Calculated properties

Task: estimate the GGA-PBEsol result for CdHOBr (space group P63mc) (+4.5% biaxial strain in the (0001) plane, other dimensions held).
Answer: wavenumber of the lowest-lying optical phonon at the Brillouin zone centre (negative if imaginary) 21.19 cm-1, mean electronic dielectric constant ε_∞ 4.207, n_avg (long-wavelength limit, mean over directions) 2.051 and birefringence (n_e − n_o) -0.127

Q: What does r²SCAN+rVV10 give for RbTl2CuO2 (space group Pnnm, No. 58)?
A: The calculated minimum vertical gap between the valence and conduction bands is 0.52 eV and the calculated E_g (with SOC) is 0.44 eV.

Q: What does r²SCAN+rVV10 give for Hf0.31La0.24Sr0.24Al0.21O1.54 glass (remark: a learned potential made the glass; this method failed its lab check; its conductivities tend to be low)?
A: The AF thermal conductivity at 100 K is 0.375 W/mK, the AF thermal conductivity at 150 K is 0.496 W/mK, the AF thermal conductivity at 200 K is 0.582 W/mK, the AF thermal conductivity at 250 K is 0.641 W/mK, the AF thermal conductivity at 400 K is 0.735 W/mK and the AF thermal conductivity at 500 K is 0.763 W/mK.

Task: estimate the r²SCAN result for La6ScMg5 (space group Cmmm, No. 65).
Answer: bulk modulus K 34 GPa

Task: estimate the HSE result for Cs2K2PuO6 (space group C2/m, No. 12).
Answer: calculated band gap 2.61 eV

Task: estimate the r²SCAN+U result for NaAg2CuF6 (space group P21/c, No. 14).
Answer: ΔE_hull 37 meV atom⁻¹ and D_calc 5.41 g cm⁻³

Q: What does r²SCAN give for Er3CuSiS7 (space group P63, No. 173)?
A: The frequency of the strongest IR mode is 260 cm-1, the intensity of the strongest IR band is 1108 km/mol, the total integrated IR intensity is 4893 km/mol and the maximum polar LO phonon wavenumber is 572 cm-1.

Q: What does r²SCAN give for double perovskite Sr2InOsO6(010) surface (outermost layer O, subsurface O, from the bulk band edges)?
A: The surface EA is 3.75 eV.

Task: estimate the r²SCAN result for Sc23VO32 (space group P4/mmm, No. 123).
Answer: D_calc 4.15 g cm⁻³, energy above the convex hull of competing phases 251 meV atom⁻¹, cohesion energy 6.78 eV per atom and DOS at E_F 0.17 per eV per atom

Q: What does r²SCAN+rVV10 give for Pt2Bi2Te (space group P21/m, No. 11)?
A: The bare conduction-electron plasma energy E_p is 3.54 eV, the smallest eigenvalue of the unscreened plasma frequency tensor is 2.62 eV, the lowest plasmon frequency is 16.50 eV, the plasmonic FOM (−Re ε/Im ε) at 633 nm is 0.08, the solar absorptivity of the opaque material is 38 % and the daylight transmittance of a 10 nm film is 21 %.

Task: estimate the GGA-PBEsol result for Na2LiRhCl6 (space group R3, No. 146).
Answer: CBM effective mass 3.93 mₑ

Q: What does r²SCAN give for SrCu3As2 (space group C2/m, No. 12)?
A: The cell volume per atom is 17.9 A^3/atom.

Task: estimate the HSE result for BaFe2O4 (space group Cmc21, No. 36).
Answer: calculated minimum vertical gap between the valence and conduction bands 4.69 eV

Q: What does r²SCAN give for Sr4InO5 (space group I4, No. 79)?
A: The unsigned quadrupole coupling constant (QCC) of In is 190 MHz and the highest NQR transition frequency for In is 31.6 MHz.

Task: estimate the r²SCAN+rVV10 result for C16H13ClO2 (space group P1, No. 1).
Answer: ΔH_f -0.11 eV per atom

Task: estimate the r²SCAN result for LaGa4 (space group I4/mmm, No. 139).
Answer: interband part of Im ε(ω) at a photon energy of 0.5 eV 66, interband part of Im ε(ω) at a photon energy of 0.75 eV 55, interband part of Im ε(ω) at a photon energy of 1 eV 45, interband part of Im ε(ω) at a photon energy of 1.25 eV 45, interband part of Im ε(ω) at a photon energy of 1.5 eV 40 and interband part of Im ε(ω) at a photon energy of 2 eV 28

Q: What does r²SCAN+rVV10 and r²SCAN give for ZnInGaTe2Se2 (space group C2)?
A: The maximum e_33 over all directions is 0.20 C/m2, the longitudinal piezoelectric d constant maximised over direction is 3.5 pC/N, the max. shear d coefficient is 6.6 pC/N, the absolute hydrostatic piezoelectric constant d_h is 0.2 pC/N, the largest longitudinal piezoelectric voltage constant is 36.6 mV m/N and the square of the maximum thickness-mode electromechanical coupling factor is 0.5 %.

Task: estimate the HSE result for Cr2O2(PO4)(P2O7) (space group P21/c, No. 14).
Answer: calculated E_g (one spin channel) 4.07 eV

Q: What does r²SCAN+SOC give for CuZnCr4Se8 (space group F-43m, No. 216)?
A: The orbital moment of Cu for a-axis magnetisation is 0.006 μB and the orbital moment of Cr for a-axis magnetisation is -0.008 μB.

Task: estimate the r²SCAN result for Pd_{Bi} (site 2 of 2) in SrBi2O4 (space group C2/m, No. 12) (with 12.5% palladium).
Answer: cell spin magnetic moment 1 μB and largest on-site spin moment 0.397 μB

Q: What does r²SCAN give for CoRh2Pd12 (space group C2/m, No. 12)?
A: The D_calc is 11.66 g cm⁻³, the average nearest-neighbor distance ⟨d_NN⟩ is 2.707 Å, the length of lattice vector a is 4.746 Å, the cell length b is 8.221 Å, the c-axis length is 11.36 Å and the interaxial angle β in the conventional cell is 97.96 degrees.

Q: What does HSE give for anhydrite (CaSO4) (space group Cmcm, No. 63)?
A: The calculated band gap is 8.09 eV.

Task: estimate the r²SCAN result for a neutral S vacancy in BaNbS3 (space group P63/mmc) (S-rich).
Answer: defect formation enthalpy ΔH_f 2.40 eV

Task: estimate the HSE result for Pt on Zn's site in Ba3ZnPtO6 (space group R-3c) (remark: further charges may be stable).
Answer: ε(+2/0) − E_v 0.49 eV, E_c − ε(+2/0) 3.83 eV, ε(0/-2) − E_v 3.11 eV and E_c − ε(0/-2) 1.20 eV

Task: estimate the r²SCAN result for LaPtCuSi2 (space group I-4m2, No. 119).
Answer: mean Bader effective charge Q_B of La 1.56 e, mean Bader effective charge Q_B of Pt -1.47 e, mean Bader effective charge Q_B of Cu -0.11 e and mean Bader effective charge Q_B of Si 0.01 e

Q: What does r²SCAN give for NiCuGaAl (space group F-43m, No. 216)?
A: The Ni 3d partial density of states at the Fermi level per eV per Ni atom is 0.26, the Cu 3d partial density of states at the Fermi level per eV per Cu atom is 0.061, the Ga 4s partial density of states at the Fermi level per eV per Ga atom is 0.043, the Ga 4p partial density of states at the Fermi level per eV per Ga atom is 0.23 and the Al 3p partial density of states at the Fermi level per eV per Al atom is 0.17.

Q: What does GGA-PBEsol give for TiRhAl2 (space group P4/mmm, No. 123)?
A: The cell volume per atom is 14.5 A^3/atom.

Measurements on LiInSn (F-43m) find a volume of 24.80 Å³/atom (diffraction).
Q: What does r²SCAN+rVV10 give for half-Heusler LiInSn (space group F-43m, No. 216) (NSP calculation)?
A: The cell volume per atom is 25.0 A^3/atom.

Q: What does r²SCAN, against HSE06's band edges give for interstitial F in Ba2TiO4 (space group P21/c)?
A: The donor depth below E_c is 4.08 eV, the depth of the defect's deepest level from the nearer band edge is 1.65 eV and the acceptor level above the VBM is 1.65 eV.

Task: estimate the r²SCAN result for K3Dy2TmO6 (space group C2/m).
Answer: closest Tm–O contact distance 2.27 Å, closest Dy–O contact distance 2.30 Å and closest K–O contact distance 2.77 Å

Q: What does r²SCAN+SOC give for CaMn2O6 (space group C2/m)?
A: The anisotropy constant K is 0.15 MJ/m³ and the magnetocrystalline anisotropy (MCA) is 0.048 meV per magnetic atom.

Task: estimate the r²SCAN result for YMg5Ni2 (space group Immm, No. 71).
Answer: density of states at the Fermi level 0.54 per eV per atom